Simulation summary

crystal & space group & system & theory & remark & result & expt. \\
\hline
hexagonal Hf$_{2}$InB & P6$_{3}$/mmc, No. 194 & - & DFT-r2SCAN & - & permittivity at 633 nm (ε1) 2.6; permittivity at 633 nm (ε2) 11 & - \\
orthorhombic SrBiO$_{2}$Br & Cmcm, No. 63 & N at the O position (N$_{O}$) & r2SCAN with HSE06 band edges & - & unpaired electrons (charge +3) 2; unpaired electrons (charge +2) 1; unpaired electrons (charge +1) 0.00; unpaired electrons (charge 0) 1; unpaired electrons (charge -1) 0.00 & - \\
cubic Mg$_{3}$HgTe$_{4}$ & P-43m, No. 215 & +3% [001] uniaxial strain & DFT-r2SCAN & - & energy relative to the unstrained cell 2.292 meV/atom; uniaxial stress, positive in tension 0.749 GPa & - \\
In2SnSe & I-42d & (110) surface, 6.7 Å film & DFT-r2SCAN & - & surface electron affinity 4.19 eV & - \\
monoclinic Y$_{6}$P$_{2}$SeS$_{3}$ & C2/m, No. 12 & - & DFT-r2SCAN & - & permittivity at 633 nm (ε1) -2.1; permittivity at 633 nm (ε2) 1.4 & - \\
tetragonal YHfSn & P4/nmm, No. 129 & - & DFT-r2SCAN & - & interband ε2 (3 eV) 9.9; interband ε2 (5 eV) 9.7 & - \\
tetragonal PrNdCu$_{2}$O$_{2}$S$_{2}$ & P4mm, No. 99 & - & DFT-HSE06 & 4f levels left out & theoretical least direct gap 2.88 eV & - \\
monoclinic Sc$_{3}$BSe$_{6}$ & C2/m, No. 12 & - & r2SCAN+rVV10 & - & density 4.26 g/cm³; cohesive energy 4.92 eV/atom & - \\
monoclinic Ca$_{4}$InSi & C2/c, No. 15 & - & DFT-r2SCAN & - & states at the Fermi level 0.17 per eV per atom & - \\
BeSnP2 & I-42d & temperature: 600, bands: hse06, carriers: holes, doping: 19 & AMSET without the carriers' screening of phonons (r2SCAN's bands fitted to HSE06's, with spin-orbit coupling) & - & Seebeck coefficient with 10¹⁹ holes per cm³ at 600 K by AMSET 389 μV/K; peak power factor with holes at 600 K by AMSET 42.2 μW/(cm K²); peak power factor with holes at 600 K by AMSET along the best axis 44.6 μW/(cm K²); ratio of the best axis's peak power factor with holes at 600 K by AMSET to the worst axis's at that doping 1.1; peak figure of merit with holes at 600 K for an assumed lattice 1.07 & - \\
orthorhombic La$_{3}$SbSe$_{2}$ & Immm, No. 71 & - & r2SCAN+rVV10 & - & plasma frequency 4.31 eV; rms Fermi velocity 6.65 ×10⁵ m/s; resistivity times mean free path 17.9 ×10⁻¹⁶ Ω m²; lowest plasma frequency 4.11 eV; highest plasma frequency 4.53 eV; resistivity times mean free path along best axis 16.9 ×10⁻¹⁶ Ω m² & - \\
hexagonal RbCr$_{3}$Se$_{3}$ & P6$_{3}$/m, No. 176 & - & r2SCAN shifted to the HSE06 gap & - & theoretical onset above band gap 0.01 eV; onset of direct absorption at 10 per μm 1.81 eV; direct absorption at 589 nm 15 per μm; efficiency of an ideal solar cell 0.5 μm thick by direct absorption 29.3 % & - \\
epsilon-CoSi & - & - & PBE+D3 & - & elastic constant C33 412 GPa; elastic constant C44 132 GPa; elastic constant C66 132 GPa & C44 115.9 GPa (single crystal, 300 K) \\
Cs2Mg3SnAs4 & Cm & - & r2SCAN+rVV10 & - & elastic constant (C11) 59.4 GPa; elastic constant (C12) 21.8 GPa; elastic constant (C13) 13.5 GPa; elastic constant (C22) 70.5 GPa; elastic constant (C23) 19.1 GPa; elastic constant (C33) 73.0 GPa & - \\
orthorhombic CaTiSb$_{3}$ & Pbcm, No. 57 & - & r2SCAN+rVV10 & - & states at the Fermi level per eV per atom of its element (Ca 3d) 0.30; states at the Fermi level per eV per atom of its element (Ti 3d) 1.39; states at the Fermi level per eV per atom of its element (Sb 5s) 0.034; states at the Fermi level per eV per atom of its element (Sb 5p) 0.36 & - \\
tetragonal Mg$_{2}$ScPt$_{3}$ & P4/mmm, No. 123 & - & DFT-HSE06 & - & bulk modulus 135 GPa & - \\
tetragonal Ba$_{2}$Sr$_{2}$Bi$_{2}$O & I4/mmm, No. 139 & (001) face, Ba-terminated, with Bi beneath & r2SCAN+rVV10 & - & filled surface states above valence top 0.24 eV; tensile surface stress averaged over directions 0.4 N/m & - \\
monoclinic Y$_{3}$Se$_{4}$ & C2/m, No. 12 & (100) face, terminated by half a layer of Y, with 2 Se beneath & r2SCAN+rVV10 & - & tensile surface stress averaged over directions -0.2 N/m & - \\
Bi3ScCr2O12 & C2/c & - & DFT-r2SCAN & - & quadrupole coupling size (Cr) 6.67 MHz; highest NQR line (Cr) 3.73 MHz & - \\
Pnma Tl2BeF4(001) on I-42d CuBS2(103) & - & - & r2SCAN+rVV10 with HSE06 band edges & - & valence offset (film less substrate) -1.62 eV; conduction offset (film less substrate) 0.708 eV & - \\
monoclinic K$_{3}$DyAs$_{2}$S$_{8}$ & C2/c, No. 15 & - & r2SCAN+rVV10 & - & electrons per atom (filled shells, K 3p) 6.0; band centre from the valence band top (filled shells, K 3p) -12.88 eV; electrons per atom (filled shells, Dy 5d) 1.8; electrons per atom (filled shells, As 4s) 1.4; band centre from the valence band top (filled shells, As 4s) -12.94 eV; electrons per atom (filled shells, As 4p) 2.7 & - \\
Mg14ZnBi & Amm2 & - & DFT-r2SCAN & - & mean Bader charge (Zn) -1.71 e; mean Bader charge (Bi) -2.30 e & - \\
ThCr2Si2-type TbIr2Si2 & - & (103) surface plane, Ir termination above Si & DFT-r2SCAN & - & work function 4.32 eV & - \\
monoclinic Ti$_{2}$NiPdGe$_{2}$ & Pm, No. 6 & - & DFT-r2SCAN & - & mean electron mass 1.10 electron masses & - \\
trigonal BaYZn$_{2}$Ge$_{2}$ & P-3m1, No. 164 & - & DFT-r2SCAN & - & quadrupole coupling size (Ge) 7.54 MHz; highest NQR line (Ge) 1.26 MHz & - \\
tetragonal CaNiRhGa$_{2}$ & I-4m2, No. 119 & - & DFT-r2SCAN & - & mean Bader basin volume (Ca) 13.6 Å³; mean Bader basin volume (Ni) 15.8 Å³; mean Bader basin volume (Rh) 21.2 Å³; mean Bader basin volume (Ga) 17.9 Å³ & - \\
tetragonal MnSnGeO$_{6}$ & P4$_{2}$nm, No. 102 & (101) face, O-terminated, with MnO beneath, from the bulk band edges & DFT-HSE06 & - & surface ionization energy 8.57 eV & - \\
LaY3Ni2 & C2/m & - & DFT-r2SCAN & - & plasma frequency 1.87 eV; rms Fermi velocity 1.96 ×10⁵ m/s; resistivity times mean free path 30.3 ×10⁻¹⁶ Ω m²; lowest plasma frequency 1.60 eV; highest plasma frequency 2.03 eV; resistivity times mean free path along best axis 26.3 ×10⁻¹⁶ Ω m² & - \\
cubic ScTiCo$_{4}$ & F-43m, No. 216 & - & DFT-r2SCAN & - & mean Bader charge (Sc) 1.48 e; mean Bader charge (Ti) 1.28 e; mean Bader charge (Co) -0.69 e & - \\
RhTeCl & C2/m & - & r2SCAN+rVV10 & - & volume 23.3 Å³ per atom & - \\
rhombohedral MnTi$_{3}$S$_{8}$ & R-3m, No. 166 & - & DFT-HSE06 & - & theoretical least direct gap 0.40 eV & - \\
triclinic CuC$_{4}$N$_{10}$H$_{10}$Cl$_{2}$ & P-1, No. 2 & - & r2SCAN+rVV10 & - & elastic constant (C24) -4.1 GPa; elastic constant (C25) 5.7 GPa; elastic constant (C26) -7.2 GPa; elastic constant (C34) -9.8 GPa; elastic constant (C35) -5.7 GPa; elastic constant (C36) 3.0 GPa & - \\